Within DFT-LDA, trigonal NiCuGa (space group P3m1, trigonal) (cell parameters taken from NiCuAl) is found to have a theoretical bandgap energy of 0.0 eV.

Within r2SCAN+U, Mg2FeO4 (space group C2/c) is found to have a largest atom-resolved magnetic moment of 3.32 Bohr magnetons, a saturation magnetization of 0.00 T and an E(lowest non-FM order) − E(FM) of -16 meV per magnetic atom.

hexagonal EuTa4C2N3 (space group P6_3mc, hexagonal) was studied in r2SCAN meta-GGA, where its largest atom-resolved magnetic moment equals 6.51 Bohr magnetons, its saturation magnetization equals 0.00 T, its Fermi-level spin polarization magnitude equals 0.0 % and its E(lowest non-FM order) − E(FM) equals -4 meV per magnetic atom.

tetragonal CsCoO2 (space group I4_122, tetragonal) was studied in r2SCAN+U, where its theoretical density equals 4.96 g/cm3.

Within GW (G₀W₀@r2SCAN), cubic Tm2CdS4 (space group Fd-3m, cubic) (remark: 4f levels left out) is found to have a theoretical bandgap energy of 2.8 eV. In the lab, it shows an optical gap of 2.4 eV (spinel, approximate, optical absorption).

Within HSE06 hybrid DFT, orthorhombic K2MgSi2N4 (space group C222, orthorhombic) is found to have a theoretical smallest direct gap of 4.49 eV and a theoretical density of 2.60 g/cm3.

cubic Rh4Al3Zn (space group Im-3m, cubic) was studied in WC, where its average DOS within approximately ±0.4 eV of the Fermi level equals 0.190 states/eV per atom.

monoclinic Ba(H2O2)2(O2) (space group C2/c, monoclinic) was studied in r2SCAN meta-GGA (remark: without LO-TO splitting), where its highest-frequency Γ mode without LO–TO splitting equals 2971 cm⁻¹.

LiFeF4 (space group C2) was studied in r2SCAN+U, where its largest atom-resolved magnetic moment equals 4.02 Bohr magnetons, its saturation magnetization equals 0.00 T and its E(lowest non-FM order) − E(FM) equals -50 meV per magnetic atom.

Within r2SCAN+rVV10, LiMgSn (space group P63/mmc) is found to have a solar absorptance α_s (flat surface) of 34 %, a localized surface plasmon resonance quality factor −ε_1/ε_2 at 1064 nm of 0.92, a reflectance R at λ = 1064 nm of 61 %, a luminous transmittance in daylight (10 nm film) of 13 % and a variation of reflectance R with polarisation at 1064 nm of 50 points.

A sheet of 1T-TiSSe (space group P3m1) (3 layers) was studied in DFT (PBEsol) (remark: doubtful: it includes the strain energy of another functional's geometry), where its energy of cleavage equals 0.1 J/m2.

Within DFT (PBEsol), the (11-20) surface of RuIr (space group P-6m2) (5.4 Å film) is found to have a surface energy γ of 3.7 J/m2.

hexagonal carborundum (space group P-6m2, hexagonal) was studied in r2SCAN meta-GGA (remark: doubtful: it includes the strain energy of another functional's geometry), where its enthalpy of formation equals 1.1 eV atom⁻¹. Measurements on SiC (phase not stated) find a formation enthalpy of -66.2 kJ/mol, or -0.343 eV/atom (298 K).

Within optB88-vdW, omega-phase titanium (under biaxial strain of -1.5% in the (0001) plane) is found to have an average DOS within approximately ±0.2 eV of the Fermi level of 1.009 states/eV per atom, a Fermi-surface average of v_F of 2.418 10⁵ m/s, a directionally averaged bare plasma frequency of 3.563 eV, an in-plane Drude plasma frequency of 3.564 eV, a c-axis unscreened plasma energy of 3.561 eV and a ρ × λ (directional average) of 12.24 10⁻¹⁶ Ω m². When unstrained Ti (P63/mmc) is measured, the plasma energy is 2.52 eV (Drude fit by eye to infrared optical constants).

hexagonal bismuth(III) bromide (space group P6_3/m, hexagonal) was studied in HSE06+D3, where its net magnetization equals 0.0 μB/atom.

cubic Ru4CuGa3 (space group Im-3m, cubic) was studied in DFT (PBE), where its theoretical density equals 10.30 g/cm3, its E_compound − E_competing phases equals 97 meV atom⁻¹, its energy of cohesion equals 4.92 eV atom⁻¹ and its total DOS at the Fermi energy equals 0.99 per eV per atom.

Within r2SCAN meta-GGA, LiPdAu2Sn4 (space group P63mc) is found to have a net magnetization of 0.0 μB/atom.

NaLiF2 (space group P-4m2) was studied in r2SCAN+rVV10 (remark: without LO-TO splitting), where its highest-frequency Γ mode without LO–TO splitting equals 482 cm⁻¹.

Within r2SCAN meta-GGA, CaMgPH (space group P3m1) is found to have a cell volume per atom of 19 A^3/atom.

orthorhombic rubidium germanium tribromide (space group Pmc2_1, orthorhombic) was studied in r2SCAN+rVV10, where its cell volume per atom equals 33 A^3/atom. As measured, RbGeBr3 (Pna21) has a volume of 34.80 Å³/atom (diffraction).

Ga6P5As (space group Pmm2) (+0.8% biaxial strain in the (100) plane) was studied in PBEsol+D3(BJ), where its E_strain equals 1.404 meV atom⁻¹ and its ⟨σ_∥⟩ (tension positive) equals 1.434 GPa.

Within r2SCAN meta-GGA, Li3YSb2 (space group P-3m1) is found to have an enthalpy of formation of -1.0 eV atom⁻¹.

cubic Mg3ZnSe4 (space group Pm-3m, cubic) was studied in PET-OMat-S (machine-learned potential) (remark: doubtful: the cell and its end members may not have kept one structure), where its E_mix (ref. MgSe and ZnSe, both Fm-3m) equals 4.055 meV atom⁻¹.

Within DFT (PBE), a (130) slab of C49 titanium disilicide is found to have a surface energy γ of 1.6 J/m2.